Simulation summary

According to r²SCAN with HSE06 band edges, Sn substituting for Bi (SnBi) in Bi2TeO6 (P21/c) has a (+/−) charge transition level above the VBM of 2.51 eV and a (+/−) charge transition level below the CBM of 2.40 eV.

According to r²SCAN, columbite-type magnesium metavanadate has a bandgap pressure coefficient αP of -3.6 meV/GPa, a theoretical band gap volume deformation potential of 0.54 eV, a theoretical volume deformation potential of the minimum direct band gap of 0.44 eV and a K of 149 GPa.

At the r²SCAN level, Al6C3N2 (R-3m) shows an average volume per atom of 11 Å³/atom. Experiment gives it a volume of 11.08 Å³/atom (diffraction).

At the r²SCAN + spin-orbit coupling level, Bi2Se3 (bismuth selenide) (C2/m) (remark: The undoped crystal's own electrons and holes change the coefficient by 10 μV/K or more up to 10¹⁹ per cm³ at 600 K and up to 10²⁰ at 900 K, and the second set's often at heavier doping and lower temperature too. Those values, of which some even have their sign reversed, hang on the gap, and on giving electrons and holes the same relaxation time. r2SCAN usually makes a gap too narrow. HSE06 gives these bands a gap of 0.57 eV) shows a 300 K undoped thermopower along the axis of third-highest σ of 44 μV/K, a 600 K undoped thermopower along the axis of third-highest σ of 117 μV/K and a 900 K undoped thermopower along the axis of third-highest σ of 96 μV/K.

At the r²SCAN level, Y4Mg5Co2 (P2/m) shows a compression modulus of 43 GPa.

At the r²SCAN level, Ce2AmN3 (Immm) shows a largest local spin moment inside an integration sphere of 5.73 μB.

According to r²SCAN+rVV10, amorphous (Si0.9Ge0.1)O2 (remark: a learned potential made the glass; this method failed its lab check; its conductivities tend to be low) has an Allen–Feldman κ at 100 K of 0.447 W/m-K, an Allen–Feldman κ at 150 K of 0.613 W/m-K, an Allen–Feldman κ at 200 K of 0.726 W/m-K, an Allen–Feldman κ at 250 K of 0.808 W/m-K, an Allen–Feldman κ at 400 K of 0.954 W/m-K and an Allen–Feldman κ at 500 K of 1.01 W/m-K.

According to r²SCAN, La2MgIn (Fm-3m) has an In 5p orbital occupancy per atom of 2.4 and an indium 5p band centre (filled states only, Fermi level at zero) of -1.33 eV.

According to HSE, Hf2Ni2GaSb (I-42d) has an average volume per atom of 18 Å³/atom.

At the TM level, Cu2TeSe6 (P-31m) shows an average volume per atom of 20 Å³/atom.

At the r²SCAN level, CdBiS2Br (C2/m) shows a mean Cd–neighbor distance (6 nearest neighbors) of 2.742 Å.

At the r²SCAN+SOC level, the SrY4In5 (110) surface (P4/mmm) (film 10.6 angstroms in thickness) shows a DOS near EF (about ±0.2 eV) of 0.631 states/eV per atom.

According to r²SCAN, Th3Ni3Sb4 (I-43d) has an electronic dielectric constant of 23.47, a min. optical phonon freq. (Γ point) of 76 cm-1 and an ω_max(Γ) with LO–TO splitting of 195 cm-1.

According to r²SCAN+rVV10, Ba2GeS4 (P21/m) has a ratio of bulk to shear moduli (K/G) of 1.87, a P-wave velocity VP of 3.79 km s⁻¹, a transverse sound velocity of 2.12 km s⁻¹, an average sound speed v_avg of 2.36 km s⁻¹, a Debye temperature of 233 K and a minimum lattice thermal conductivity of 0.49 W/m-K.

According to EAM (force field), Ta5Mo4Ni (P4/mmm) has an average volume per atom of 16 Å³/atom.

At the r²SCAN level, Ca4AgIn12 (Im-3m) shows an enthalpy of formation of -0.4 eV per atom.

According to r²SCAN+rVV10, a Mo(110) coating on brookite-type TiO2(110) (remark: this method failed a lab check: a work of adhesion's change between two substrates) has an interfacial work of separation of 2.57 J/m^2, a work of adhesion Wad (at most 2γ_metal) of 2.57 J/m^2 and a wetting angle θ of 104 degrees.

According to rVV10, a nanosheet of ZrSeTe (P21/m) (1 layer thick) has a cleavage energy of 0.4 J/m^2.

According to r²SCAN+U, FeHf(SO4)3 (Cc) has a magnitude of ms(Fe) with SOC of 3.50 μB.

According to r²SCAN, In2AlGaSe4 (P1) (remark: doubtful) has an effective mass of electrons of 0.28 m₀.

According to r²SCAN+rVV10 with HSE06 band edges, As on Ge's site in GeSiS3 (P21/c) has a number of unpaired spins in charge state +1 of 0.00, a number of unpaired spins in charge state 0 of 1 and a number of unpaired spins in charge state -1 of 0.00.

At the r²SCAN and PBEsol+U level, In2AlCrS6 (C2/c) shows an electronic dielectric constant of 8.64, an ionic dielectric constant of 8.26, an index of refraction of 2.94, a double refraction of 0.127, a R (below Eg) of 0.242 and an electronic dipole polarizability of 35.8 Å³ per formula unit.

At the r²SCAN+rVV10 level, C8H2N10O9 (Fdd2) shows an average volume per atom of 11 Å³/atom.

At the HSE level, Li2AuAs (Cmcm) shows a theoretical electronic band gap Eg with SOC included of 0.00 eV.

At the HSE06 + spin-orbit coupling level, free carriers (electrons) in GaTeCl (Pnnm) shows a thermoelectric power at 300 K and a carrier density of 1e+18 cm⁻³ of -564 μV/K, a thermoelectric power at 300 K and a carrier density of 1e+19 cm⁻³ of -367 μV/K, a thermoelectric power at 300 K and a carrier density of 1e+20 cm⁻³ of -182 μV/K and a thermoelectric power at 300 K and a carrier density of 1e+21 cm⁻³ of -51 μV/K.

At the r²SCAN level, SrIrZnSn2 (P4/nmm) shows a worst-axis ρ0λ of 21.9 ×10⁻¹⁶ Ω m².

At the r²SCAN+U level, ZnFeO3 (P-1) shows a C11 of 291 GPa, a C12 of 142 GPa, a C13 of 107 GPa, a C22 of 290 GPa, a C23 of 113 GPa and a C33 of 245 GPa.

According to r²SCAN, GeSi3 (Pmma) (under uniaxial strain of +1% in the [100] direction) has a unit-cell edge length a of 3.924 Å, a b-axis lattice constant of 3.887 Å, a length of lattice vector c of 10.93 Å, a calculated density of 3.125 g/cm³, an average nearest-neighbour interatomic distance of 2.374 Å and a minimum first-shell coordination distance d_min of Si of 2.366 Å.

According to r²SCAN+rVV10 and r²SCAN, Zn5Te4Se (P3m1) has a Frohlich constant for electrons of 0.339, a polaron binding energy for electrons of 9.0 meV, an electron-polaron mass m_pol of 0.19 m₀, an αh of 0.771 and a binding energy E_pol of a hole polaron of 21 meV.

At the r²SCAN level, a neutral O vacancy defect (VO) in BiMn7O12 (Im-3) (O-rich conditions) shows a defect formation enthalpy ΔHf of 3.7 eV.

According to GGA-PBEsol, HfTiSi4C6 (Cm) has a theoretical minimum direct band gap of 0.643 eV.

At the r²SCAN level, GdBiF6 (Amm2) shows an enthalpy of formation of -3.5 eV per atom.